{"compound": "AlBN2", "space_group": "R3m, #160", "system": "uniaxially strained by -0.5% along [0001]", "method": "PET-OMAD-S (machine-learned potential)", "directionally averaged lattice thermal conductivity κL at room temperature [W/(m K)]": 34.27, "in-plane (⊥ c) lattice thermal conductivity at room temperature [W/(m K)]": 30.69, "c-axis component of the lattice thermal conductivity tensor at room temperature [W/(m K)]": 41.44, "κl,avg (300 K, no isotope scattering) [W/(m K)]": 34.68}
{"compound": "CdMgSe2", "space_group": "P3m1, #156", "method": "PET-MAD-S 1.6 (machine-learned potential)", "directionally averaged lattice thermal conductivity κL at room temperature [W/(m K)]": 8.640, "in-plane (⊥ c) lattice thermal conductivity at room temperature [W/(m K)]": 9.113, "c-axis component of the lattice thermal conductivity tensor at room temperature [W/(m K)]": 7.693, "κl,avg (300 K, no isotope scattering) [W/(m K)]": 9.017}
{"compound": "Al2PSb", "space_group": "P-4m2", "method": "PET-OMat-S+D3(BJ) (machine-learned potential)", "directionally averaged lattice thermal conductivity κL at room temperature [W/(m K)]": 32.31, "in-plane (⊥ c) lattice thermal conductivity at room temperature [W/(m K)]": 35.01, "c-axis component of the lattice thermal conductivity tensor at room temperature [W/(m K)]": 26.91, "κl,avg (300 K, no isotope scattering) [W/(m K)]": 32.97}
{"compound": "fluorite calcium fluoride", "system": "under biaxial strain of -1% in the (001) plane", "method": "PET-OMat-S (machine-learned potential)", "directionally averaged lattice thermal conductivity κL at room temperature [W/(m K)]": 7.930, "in-plane (⊥ c) lattice thermal conductivity at room temperature [W/(m K)]": 7.677, "c-axis component of the lattice thermal conductivity tensor at room temperature [W/(m K)]": 8.437, "κl,avg (300 K, no isotope scattering) [W/(m K)]": 7.963, "observed": "unstrained CaF2 (Fm-3m): thermal conductivity 9.7 W/(m K) (Kodak Irtran 3); unstrained CaF2 (cubic, Fm-3m): thermal conductivity 10 W/(m K)"}
{"compound": "antifluorite lithium telluride", "system": "at 3 gigapascals", "method": "PET-OMat-S (machine-learned potential)", "directionally averaged lattice thermal conductivity κL at room temperature [W/(m K)]": 11.51, "κl,avg (300 K, no isotope scattering) [W/(m K)]": 12.42}
{"compound": "antifluorite lithium selenide", "system": "at 2 gigapascals", "method": "PET-OMat-S+D3(BJ) (machine-learned potential)", "directionally averaged lattice thermal conductivity κL at room temperature [W/(m K)]": 20.56, "κl,avg (300 K, no isotope scattering) [W/(m K)]": 23.91}
{"compound": "fluorite-type SrCl2", "space_group": "Fm-3m", "system": "at 3 GPa", "method": "PET-OMat-S (machine-learned potential)", "directionally averaged lattice thermal conductivity κL at room temperature [W/(m K)]": 3.954, "κl,avg (300 K, no isotope scattering) [W/(m K)]": 3.993, "observed": "SrCl2 (Fm-3m) at ambient pressure: thermal conductivity 2.11 W/(m K) (ceramic, 300 K, hot-pressed, impure, corrected for 3 vol% TiO2 opacifier)"}
{"compound": "griceite (lithium fluoride)", "system": "under biaxial strain of -0.5% in the (111) plane", "method": "DFT (PBEsol)", "directionally averaged lattice thermal conductivity κL at room temperature [W/(m K)]": 15.34, "in-plane (⊥ c) lattice thermal conductivity at room temperature [W/(m K)]": 15.35, "c-axis component of the lattice thermal conductivity tensor at room temperature [W/(m K)]": 15.31, "κl,avg (300 K, no isotope scattering) [W/(m K)]": 15.44, "observed": "unstrained LiF (Fm-3m): thermal conductivity 11 W/(m K), thermal conductivity 11.3 W/(m K) (300 K); unstrained LiF (cubic, Fm-3m): thermal conductivity 11.3 W/(m K)"}
{"compound": "antifluorite sodium selenide", "space_group": "Fm-3m, #225", "system": "under biaxial strain of +1% in the (111) plane", "method": "PET-OMAD-S (machine-learned potential)", "directionally averaged lattice thermal conductivity κL at room temperature [W/(m K)]": 3.087, "in-plane (⊥ c) lattice thermal conductivity at room temperature [W/(m K)]": 3.015, "c-axis component of the lattice thermal conductivity tensor at room temperature [W/(m K)]": 3.229, "κl,avg (300 K, no isotope scattering) [W/(m K)]": 3.112}
{"compound": "Ga3P2Sb", "space_group": "I-4m2, #119", "method": "PET-MAD-S 1.6 (machine-learned potential)", "directionally averaged lattice thermal conductivity κL at room temperature [W/(m K)]": 25.97, "in-plane (⊥ c) lattice thermal conductivity at room temperature [W/(m K)]": 29.26, "κl,avg (300 K, no isotope scattering) [W/(m K)]": 26.92}
{"compound": "B4PAsSb2", "space_group": "I-42m", "method": "PET-OMat-S+D3(BJ) (machine-learned potential)", "remark": "doubtful", "directionally averaged lattice thermal conductivity κL at room temperature [W/(m K)]": 157.4, "in-plane (⊥ c) lattice thermal conductivity at room temperature [W/(m K)]": 171.4, "c-axis component of the lattice thermal conductivity tensor at room temperature [W/(m K)]": 129.3, "κl,avg (300 K, no isotope scattering) [W/(m K)]": 175.3}
{"compound": "alpha-quartz silicon dioxide", "method": "PET-MAD-S 1.6 (machine-learned potential)", "directionally averaged lattice thermal conductivity κL at room temperature [W/(m K)]": 6.137, "in-plane (⊥ c) lattice thermal conductivity at room temperature [W/(m K)]": 4.707, "c-axis component of the lattice thermal conductivity tensor at room temperature [W/(m K)]": 8.998, "κl,avg (300 K, no isotope scattering) [W/(m K)]": 6.151, "observed": "thermal conductivity 7.8 W/(m K) (quartz), thermal conductivity 6.8 W/(m K) (α-quartz, single crystal, in the basal plane, 273 K), thermal conductivity 12 W/(m K) (quartz, along c, normal conditions)"}
{"compound": "layered α-lithium aluminum oxide", "system": "at 1.5 gigapascals", "method": "PET-MAD-S 1.6 (machine-learned potential)", "directionally averaged lattice thermal conductivity κL at room temperature [W/(m K)]": 27.04, "in-plane (⊥ c) lattice thermal conductivity at room temperature [W/(m K)]": 34.58, "c-axis component of the lattice thermal conductivity tensor at room temperature [W/(m K)]": 11.96, "κl,avg (300 K, no isotope scattering) [W/(m K)]": 28.42, "observed": "LiAlO2 (P41212) at ambient pressure: thermal conductivity 13.5 W/(m K) (300 K, experimental value quoted from Ortiz et al.)"}
{"compound": "cubic aluminum arsenide", "method": "DFT (PBEsol)", "directionally averaged lattice thermal conductivity κL at room temperature [W/(m K)]": 72.93, "κl,avg (300 K, no isotope scattering) [W/(m K)]": 72.93, "observed": "thermal conductivity 0.91 W/(cm K), or 91 W/(m K) (zincblende, 300 K)"}
{"compound": "potassium lanthanum sulfide", "space_group": "R-3m, #166", "system": "at 3 gigapascals", "method": "PET-OMat-S (machine-learned potential)", "directionally averaged lattice thermal conductivity κL at room temperature [W/(m K)]": 5.096, "in-plane (⊥ c) lattice thermal conductivity at room temperature [W/(m K)]": 5.976, "c-axis component of the lattice thermal conductivity tensor at room temperature [W/(m K)]": 3.335, "κl,avg (300 K, no isotope scattering) [W/(m K)]": 5.127}
{"compound": "MgCN2", "space_group": "R-3m", "method": "PET-OMat-S (machine-learned potential)", "directionally averaged lattice thermal conductivity κL at room temperature [W/(m K)]": 16.39, "in-plane (⊥ c) lattice thermal conductivity at room temperature [W/(m K)]": 15.07, "c-axis component of the lattice thermal conductivity tensor at room temperature [W/(m K)]": 19.01, "κl,avg (300 K, no isotope scattering) [W/(m K)]": 16.83}
{"compound": "ZrNCl", "space_group": "R-3m", "system": "at 4.5 GPa", "method": "PET-OMat-S+D3(BJ) (machine-learned potential)", "directionally averaged lattice thermal conductivity κL at room temperature [W/(m K)]": 15.08, "in-plane (⊥ c) lattice thermal conductivity at room temperature [W/(m K)]": 20.57, "c-axis component of the lattice thermal conductivity tensor at room temperature [W/(m K)]": 4.107, "κl,avg (300 K, no isotope scattering) [W/(m K)]": 16.17}
{"compound": "Al2InPAs2", "space_group": "P3m1, #156", "system": "uniaxially strained by -0.75% along [1-100]", "method": "PET-OMat-S (machine-learned potential)", "directionally averaged lattice thermal conductivity κL at room temperature [W/(m K)]": 15.87, "in-plane (⊥ c) lattice thermal conductivity at room temperature [W/(m K)]": 18.99, "c-axis component of the lattice thermal conductivity tensor at room temperature [W/(m K)]": 9.635, "κl,avg (300 K, no isotope scattering) [W/(m K)]": 15.88}
{"compound": "rhombohedral LAO", "system": "at 4.5 gigapascals", "method": "PET-OMAD-S (machine-learned potential)", "directionally averaged lattice thermal conductivity κL at room temperature [W/(m K)]": 7.006, "in-plane (⊥ c) lattice thermal conductivity at room temperature [W/(m K)]": 6.712, "c-axis component of the lattice thermal conductivity tensor at room temperature [W/(m K)]": 7.594, "κl,avg (300 K, no isotope scattering) [W/(m K)]": 7.012, "observed": "LaAlO3 (R-3c) at ambient pressure: thermal conductivity 11.5 W/(m K) (295 K, dc heated bar), thermal conductivity 0.32 W/(cm K) (single crystal, substrate at superconducting YBCO bolometer operating temperature)"}
{"compound": "Nowotny–Juza lithium zinc phosphide", "method": "PET-MAD-S 1.6+D3(BJ) (machine-learned potential)", "directionally averaged lattice thermal conductivity κL at room temperature [W/(m K)]": 12.09, "κl,avg (300 K, no isotope scattering) [W/(m K)]": 12.50}
{"compound": "magnesite (MgCO3)", "space_group": "R-3c", "system": "at 6 GPa", "method": "PET-MAD-S 1.6 (machine-learned potential)", "directionally averaged lattice thermal conductivity κL at room temperature [W/(m K)]": 22.62, "in-plane (⊥ c) lattice thermal conductivity at room temperature [W/(m K)]": 22.07, "c-axis component of the lattice thermal conductivity tensor at room temperature [W/(m K)]": 23.74, "κl,avg (300 K, no isotope scattering) [W/(m K)]": 23.15, "observed": "MgCO3 (R-3c): thermal conductivity 7.95 W/(m K) (polycrystal, 99% dense, 308 K, measured on a machined disk); MgCO3 (magnesite, R-3c) at ambient pressure: thermal conductivity 5.83 W/(m K) (polycrystal, 298 K), thermal conductivity 5.83 W/(m K)"}
{"compound": "C", "space_group": "Fd-3m", "system": "+2% biaxial strain in the (001) plane", "method": "PET-MAD-S 1.6 (machine-learned potential)", "directionally averaged lattice thermal conductivity κL at room temperature [W/(m K)]": 1915, "in-plane (⊥ c) lattice thermal conductivity at room temperature [W/(m K)]": 1937, "c-axis component of the lattice thermal conductivity tensor at room temperature [W/(m K)]": 1872, "κl,avg (300 K, no isotope scattering) [W/(m K)]": 2681, "observed": "unstrained C (diamond, Fd-3m): thermal conductivity 2000 W/(m K), thermal conductivity 2000 W/(m K) (type I)"}
{"compound": "β-Cu2BaS2", "system": "under biaxial strain of -3% in the (001) plane", "method": "PET-MAD-S 1.6 (machine-learned potential)", "directionally averaged lattice thermal conductivity κL at room temperature [W/(m K)]": 2.573, "in-plane (⊥ c) lattice thermal conductivity at room temperature [W/(m K)]": 2.669, "c-axis component of the lattice thermal conductivity tensor at room temperature [W/(m K)]": 2.382, "κl,avg (300 K, no isotope scattering) [W/(m K)]": 2.591, "observed": "unstrained Cu2BaS2 (I4/mmm): thermal conductivity 0.6 W/(m K) (polycrystal, 295 K, total thermal conductivity), thermal conductivity 0.86 W/(m K) (polycrystal, 295 K, laser flash)"}
{"compound": "zinc blende boron phosphide", "space_group": "F-43m, #216", "system": "at 12 gigapascals", "method": "DFT (PBEsol)", "directionally averaged lattice thermal conductivity κL at room temperature [W/(m K)]": 715.2, "κl,avg (300 K, no isotope scattering) [W/(m K)]": 833.5, "observed": "BP (F-43m) at ambient pressure: thermal conductivity 540 W/(m K)"}